First-principles data

3C-SiC [F4̄3m, no. 216], Na at the Si position, growth conditions giving the lowest defect formation energy by r²SCAN with HSE06 band edges (remark: further charges may be stable) → formation energy E_f of the defect with charge +2 for a Fermi level at the top of the valence band 6.75 eV, formation energy E_f of the defect with charge 0 for a Fermi level at the top of the valence band 6.32 eV, formation energy E_f of the defect with charge -1 for a Fermi level at the top of the valence band 8.14 eV, formation energy E_f of the defect with charge -2 for a Fermi level at the top of the valence band 10.34 eV, formation energy E_f of the defect with charge -3 for a Fermi level at the top of the valence band 13.05 eV
Sc₂MgTiC [P4/mmm, no. 123] by DFT (r2SCAN) → mean interband ε″ (800–2500 nm) 21
Ca2LaNbO6 [P21/c], -1% uniaxial strain along [001] by DFT (r2SCAN) → V/N 14 Å³/atom
In₄PN₂Sb [Pm, no. 6] by DFT (PBEsol) → E_f 0.1 eV per atom
Ba₃YSn₂O₉ [P3̄m1, no. 164] by DFT (r2SCAN) → total spin mag. moment incl. SO coupling 1.00 μB per formula unit
ScTiRu₂ [Fm3̄m, no. 225] by DFT (r2SCAN) → interband contribution to ε2 at 3 eV 28, interband contribution to ε2 at 5 eV 15
scheelite-type ScVO₄ by hybrid DFT (HSE06) → calculated direct gap Eg^dir 3.97 eV; vs measured: ScVO4 (I41/amd): optical gap = 3.49 eV (77 K, lowest band of the luminescence excitation spectrum)
Cs3PaS8 [I-42m] by hybrid DFT (HSE06) → calculated direct gap Eg^dir 2.82 eV, calculated fundamental gap including spin–orbit effects 2.61 eV, calculated SOC-corrected minimum direct gap 2.64 eV
C10H18CaO5 [P-1] by r²SCAN+rVV10 → hole mass 33° off the bc-plane normal 27 m0, hole mass 14° off [101] 43 m0
SrAgIn₂Sn [I4mm, no. 107] by SevenNet-0 (machine-learned potential) → K0 38 GPa
Cs₂PbBr₆ [Fm3̄m, no. 225] by DFT (PBEsol) → minimum optical phonon frequency ω_min at the Γ point (imaginary modes negative) 24.34 1/cm
YC2 [C2/m], B substituting for C (next to 1 C), 1 in 16 by BLYP → D(E) averaged from about 0.4 eV below to about 0.4 eV above EF 0.210 states/eV per atom
CaO₂ [Pna2₁, no. 33] by hybrid DFT (HSE06) → calculated band-gap energy 5.8 eV
TlCrPa2O8 [Cmmm] by DFT (r2SCAN) → magnetic moment per atom 0.0 μB/atom
Li₂CrO₂F [P3̄m1, no. 164] by r²SCAN+U → minimum chromium–oxygen bond distance d_min 1.99 Å, minimum lithium–fluorine bond distance d_min 2.02 Å
Ca3PbS4 [P4/mmm], at 2 GPa by DFT (r2SCAN) → minimum optical phonon frequency ω_min at the Γ point (imaginary modes negative) 54.37 1/cm, ⟨ε∞⟩ 6.789, long-wavelength index of refraction (isotropic average) 2.606